DFT results

Crystal  Space group  Case  measured  Theory  Remark  Result
cadmium zirconate  No. 62  under 20 GPa pressure  -  DD-RSH-CAM  -  computed band gap 5.6 eV
Ca2GeSiN4  No. 82  Ge monovacancy, host decomposition products as atomic reservoirs  -  r²SCAN with HSE06 band edges  further charges may be stable  defect formation energy ΔH_D,q (q = +4, E_F = E_V) 0.87 eV; defect formation energy ΔH_D,q (q = +3, E_F = E_V) 2.13 eV; defect formation energy ΔH_D,q (q = +2, E_F = E_V) 2.67 eV; defect formation energy ΔH_D,q (q = +1, E_F = E_V) 4.87 eV; defect formation energy ΔH_D,q (q = 0, E_F = E_V) 7.20 eV; defect formation energy ΔH_D,q (q = -1, E_F = E_V) 8.73 eV
Cs3SmP2S8  No. 14  -  -  HSE  4f levels left out  computed lowest direct bandgap 3.24 eV
MgScNO  No. 123  under 7.5 GPa pressure  -  GGA-PBEsol  -  lowest zone-center optical phonon frequency (negative if imaginary) 259.2 cm^-1; average lattice thermal conductivity at 300 K 35.91 W/mK; lattice thermal conductivity perpendicular to the c axis at 300 K 36.74 W/mK; κ_L along the c axis at 300 K 34.23 W/mK; average lattice thermal conductivity of the isotopically pure crystal at 300 K 37.51 W/mK
P6_3/mmc PtSn (10-11)/Fm-3m manganese(II) oxide (100)  -  -  -  r²SCAN+rVV10  this method failed a lab check: work of separation  work of separation (WoS) 1.38 J/m^2
MnPtSe4  C2/m  -  -  r²SCAN+rVV10  -  bulk modulus B_0 39 GPa
rubidium cadmium trichloride  No. 62  Rb interstitial  -  r²SCAN+rVV10 with HSE06 band edges  further charges may be stable  ZPL for capture of a valence-band hole (initial charge state 0) 4.05 eV; Franck–Condon shift for hole capture at charge 0 0.96 eV; luminescence peak if a centre of charge 0 captures a hole radiatively 3.09 eV; luminescence band width at 300 K for capture of a hole by the defect with charge 0 0.55 eV
CaNiRhGe2  No. 119  -  -  r²SCAN  -  worst-axis ρ_0λ 14.2 ×10⁻¹⁶ Ω m²; spin polarization of the current 15 %
P6_222 niobium disilicide (0001)/P-1 In4Sn3O12 (001)  -  -  -  r²SCAN+rVV10  -  minimum interfacial distance 1.69 Å; interface dipole Δ -1.30 eV
LaLuV2O8  No. 13  superlattice with 2/2 periodicity  -  GGA-PBEsol  -  heat of formation -3.1 eV atom⁻¹
iridium (111) on a Ca-terminated calcium stannate (010) substrate  -  -  -  r²SCAN+rVV10 with HSE06 band edges  -  n-type SBH 0.884 eV
LaPdAg2In4  No. 166  -  -  r²SCAN  -  Pd NQCC (absolute value) 32.8 MHz; highest Pd NQR frequency 9.83 MHz; main component V_zz of the EFG tensor at Ag 1.26 ×10²¹ V/m²; asymmetry parameter η of the Ag EFG tensor 0.00
Ni2CuGa2  No. 127  -  -  r²SCAN  -  main component V_zz of the EFG tensor at Ni 0.66 ×10²¹ V/m²; asymmetry parameter η of the Ni EFG tensor 0.92; Ni NQCC (absolute value) 2.59 MHz; highest Ni NQR frequency 1.47 MHz; main component V_zz of the EFG tensor at Cu 1.86 ×10²¹ V/m²; asymmetry parameter η of the Cu EFG tensor 0.00
CoNi9Rh2  No. 123  -  -  r²SCAN  -  bulk modulus B_0 221 GPa
Co3TeO8  No. 166  -  -  r²SCAN+U+rVV10  -  normalized volume derivative of the magnetic moment, (V/M)(dM/dV) 0.71; K 46.3 GPa
SnxSi1−xSe2 (x = 0.939)  No. 164  disordered solid solution  -  r²SCAN+rVV10  -  heat of formation -0.4 eV atom⁻¹
NpPd3  No. 221  -  ordered moment = 2 μB (for Np, neutron diffraction)  r²SCAN  -  maximum local magnetic moment 3.23 μ_B; μ_0M_s 0.00 T; abs((N_↑ − N_↓)/(N_↑ + N_↓)) at E_F 0.00 %; magnetic energy difference ΔE = E_other − E_FM (lowest-energy other order) -31 meV per magnetic atom
Y6Co2Ga  No. 71  -  -  r²SCAN  -  11 component of the elastic stiffness tensor in Voigt notation 96.0 GPa; 12 component of the elastic stiffness tensor in Voigt notation 31.9 GPa; 13 component of the elastic stiffness tensor in Voigt notation 39.4 GPa; 22 component of the elastic stiffness tensor in Voigt notation 84.3 GPa; 23 component of the elastic stiffness tensor in Voigt notation 31.8 GPa; 33 component of the elastic stiffness tensor in Voigt notation 94.5 GPa
RbMgP  No. 129  -  -  the study of doping limits (r²SCAN, against HSE06's band edges)  -  p-type pinning energy relative to the VBM -0.27 eV; depth of the n-type pinning level below the bottom of the conduction band 0.05 eV; higher of the two doping limits, each measured into the gap from its band edge 0.05 eV
Cd4BeS5  No. 82  -  -  HSE  -  high-frequency dielectric constant 5.19; optical index n 2.28; birefringence δ 0.007; sub-gap reflectivity R 0.152; electronic dipole polarizability 31.5 Å³ per formula unit
CsSmSiS4  No. 19  at a temperature of 300 K  -  r²SCAN+rVV10  -  lattice thermal conductivity along the a axis within a single 100 nm grain 0.76 W/mK; single-grain lattice thermal conductivity κ_l (b axis, 100 nm grain) 1.3 W/mK; κ_L along c in a single 100 nm grain 0.42 W/mK
SrPbZn2O2S2  No. 156  +2.4% strain applied along the [11-20] axis  -  rev-vdW-DF2  -  mean atomic volume 20 Å³ per atom
La5P4Sb  C2/m  -1% biaxial strain in the (001) plane  -  GGA-PBEsol  -  mean atomic volume 28 Å³ per atom
NbPtGa  F-43m  -  -  r²SCAN-L  -  electron band mass 0.14 m₀
MgScTi2N  No. 123  -  -  r²SCAN  -  N(E) within ~0.2 eV of E_F 0.595 states/eV per atom; direction-averaged Drude plasma frequency 3.497 eV; bare in-plane plasma frequency ω_p,ab 3.434 eV; intraband plasma frequency ω_p (E ∥ c) 3.621 eV; orientationally averaged ρλ figure of merit 14.34 10⁻¹⁶ Ω m²; (ρλ)_ab 14.52 10⁻¹⁶ Ω m²
C12H10AgN5O3  No. 2  -  -  r²SCAN+rVV10  -  N 2p orbital occupancy per atom 2.9; centre of gravity of the occupied N 2p states with respect to the top of the valence band -5.74 eV; H 1s orbital occupancy per atom 0.7; centre of gravity of the occupied H 1s states with respect to the top of the valence band -6.25 eV
WMoRuCu  No. 25  -  -  GGA-PBEsol  -  mean atomic volume 14 Å³ per atom
Sc2HfRh9  No. 123  Zr substitutional on Sc, 1 of 8 replaced  -  HSE  -  N(E) within ~0.4 eV of E_F 0.594 states/eV per atom
Mg2GaVN4  No. 31  (100) surface plane, terminated by half a layer of Mg2N2 over GaVN2, Mg2N2 and GaVN2, from the bulk band edges  -  r²SCAN  -  E_vac − E_CBM 2.1 eV
SbPTe2S4  P1  on the lattice of AsPTe2S4  -  LDA  -  electron band mass 0.33 m₀
Li2CdO2  P-3m1  -  -  HSE  -  computed lowest direct bandgap 3.89 eV
VB3  No. 38  -  -  r²SCAN  -  heat of formation -0.5 eV atom⁻¹